monoclinic ZrO2 was studied in DFT (r2SCAN), where its computed band gap equals 4.2 eV. Experimentally, ZrO2 (P21/c) has a band gap of 5.3 eV.
Within r²SCAN+rVV10, BeSe (100) covered by cubic ZnS (110), lattice match 2 is found to have a work of separation of 0.503 J/m², a shortest distance across of 2.11 Å and an interface dipole of -0.269 eV.
K2Co(HPO3)2·2H2O (C2/m, no. 12) was studied in r²SCAN+U, where its quadrupole coupling size (Co) equals 92.1 MHz, its highest NQR line (Co) equals 18.2 MHz, its field gradient Vzz (P) equals 0.68 ×10²¹ V/m² and its field gradient's asymmetry (P) equals 0.87.
GaTaO4 (C2/m, no. 12) was studied in DFT (r2SCAN), where its electron Frohlich coupling equals 3.08, its electron polaron binding equals 253 meV, its electron polaron mass equals 3.5 m_e and its mean longitudinal polar phonon equals 79 meV.
Within DFT (r2SCAN), GaNbO4 (I41md, no. 109) is found to have a gap slope with pressure of 4.6 meV/GPa, a computed gap slope with log volume of -1.02 eV, a computed least direct gap slope with log volume of -1.02 eV and a hydrostatic bulk modulus of 220 GPa.
Tl2Hg2Se2S (P-1, no. 2) was studied in r²SCAN+rVV10, where its nearest neighbours (Hg–S) equals 2.55 Å, its nearest neighbours (Hg–Se) equals 2.59 Å and its nearest neighbours (Tl–S) equals 2.95 Å.
Within HSE06+BSE, BBr3 (P63/m, no. 176) is found to have a binding energy of the lowest direct exciton of 2.878 eV and an energy of the lowest bright exciton of 3.938 eV.
Ce on In's site in wurtzite InN (P63mc) was studied in hybrid DFT (HSE06) (remark: further charges may be stable), where its transition level above valence band (+1/0) equals 0.67 eV and its transition level below conduction band (+1/0) equals 0.00 eV.
amorphous WYPdAl (atomic ratio W:Y:Pd:Al = 51:20:17:12) was studied in DFT (r2SCAN) (remark: a learned potential made the glass; the alloy has partly unmixed; this method failed its lab check), where its total thermal conductivity (600 K) equals 8.03 W/(m K).
Within r²SCAN + SOC, Ag2CdSiO4 (I-4, no. 82) (remark: The undoped crystal's own electrons and holes change the coefficient by 10 μV/K or more up to 10¹⁸ per cm³ at 300 K, up to 10¹⁹ at 600 K and up to 10²⁰ at 900 K, and the second set's often at heavier doping and lower temperature too. Those values, of which some even have their sign reversed, hang on the gap, and on giving electrons and holes the same relaxation time. r2SCAN usually makes a gap too narrow. HSE06 gives these bands a gap of 1.24 eV) is found to have a undoped conductivity over relaxation time (a, 300 K) of 0.015 ×10¹⁸ per Ω m s, a undoped conductivity over relaxation time (a, 600 K) of 0.41 ×10¹⁸ per Ω m s, a undoped conductivity over relaxation time (a, 900 K) of 1.6 ×10¹⁸ per Ω m s, a undoped conductivity over relaxation time (c, 300 K) of 0.012 ×10¹⁸ per Ω m s, a undoped conductivity over relaxation time (c, 600 K) of 0.34 ×10¹⁸ per Ω m s and a undoped conductivity over relaxation time (c, 900 K) of 1.3 ×10¹⁸ per Ω m s.
Pt2Zn2Ge (P-3m1, no. 164) was studied in DFT (r2SCAN), where its formation energy equals -0.4 eV per atom.
Within HSE06 + SOC, negative charge carriers (e⁻) in BaLu2O4 (Pnma, no. 62) is found to have a highest power factor over relaxation time (300 K) of 3.9 ×10¹⁰ W/(m K² s), a highest power factor over relaxation time (600 K) of 11 ×10¹⁰ W/(m K² s) and a highest power factor over relaxation time (900 K) of 20 ×10¹⁰ W/(m K² s).
VCr (Pm-3m, no. 221) was studied in DFT (r2SCAN), where its mean field temperature equals 1530 K and its Curie Weiss temperature equals -1760 K.
Within r²SCAN+U, NiTe4O12 (P1, no. 1) is found to have an elastic constant (C11) of 191 GPa, an elastic constant (C12) of 90.5 GPa, an elastic constant (C13) of 24.8 GPa, an elastic constant (C22) of 220 GPa, an elastic constant (C23) of 31.4 GPa and an elastic constant (C33) of 261 GPa.
Within r²SCAN+rVV10 and r²SCAN, Ba2TiS4 (Pnma, no. 62) is found to have an electron Frohlich coupling of 3.14, an electron polaron binding of 73 meV, an electron polaron mass of 1.9 m_e, a hole Frohlich coupling of 3.38, a hole polaron binding of 80 meV and a hole polaron mass of 2.6 m_e.
Within DFT (r2SCAN), Ta(PO4)2 (Pnma, no. 62) is found to have a mean electron effective mass of 3.00 electron masses.
Within DFT (r2SCAN), CsZn2HP2O8 (Cmce, no. 64) is found to have a bulk over shear modulus of 2.22, a longitudinal sound speed of 4.31 km/s, a transverse sound speed of 2.29 km/s, a mean sound speed of 2.56 km/s, a Debye temperature of 312 K and a minimum lattice thermal conductivity of 0.83 W/(m K).
CrMo3 (Fm-3m, no. 225) (at p = 5 GPa) was studied in hybrid DFT (HSE06), where its bulk modulus equals 301 GPa.
Within hybrid DFT (HSE06), the Ge_P defect in LiMnPO5 (P-1, no. 2) (sublattice concentration 1/4) is found to have a computed widest gap near the Fermi level of 2.268 eV, a computed gap between filled and empty levels of 2.268 eV, a net spin moment of the cell of 1 μB and a largest spin moment on one atom of 2.611 μB.
FeCo3Pt2 (P2/m) was studied in hybrid DFT (HSE06) (remark: doubtful), where its lowest optical phonon at the zone centre (negative if imaginary) equals 61.93 cm⁻¹.
Y2Zn3Sn (Pmm2, no. 25) was studied in DFT (r2SCAN), where its resistivity times mean free path along worst axis equals 19.5 ×10⁻¹⁶ Ω m².
Ag3NbSe2S2 (Cmm2, no. 35) was studied in r²SCAN and r²SCAN+rVV10 (remark: signs depend on the cell's orientation), where its ions' part of the Pockels coefficient (r33) equals -0.16 pm/V, its ions' part of the Pockels coefficient (r51) equals 0.07 pm/V, its ions' part of the Pockels coefficient (r23) equals -0.02 pm/V, its ions' part of the Pockels coefficient (r13) equals 0.35 pm/V and its ions' part of the Pockels coefficient (r42) equals -0.20 pm/V.
Tl2PbThSe4 (P2/m, no. 10) was studied in r²SCAN+rVV10, where its mean electron effective mass equals 0.35 electron masses.
Cu2CdGeSe4 (Pc) was studied in DFT (r2SCAN), where its formation energy equals -0.4 eV per atom.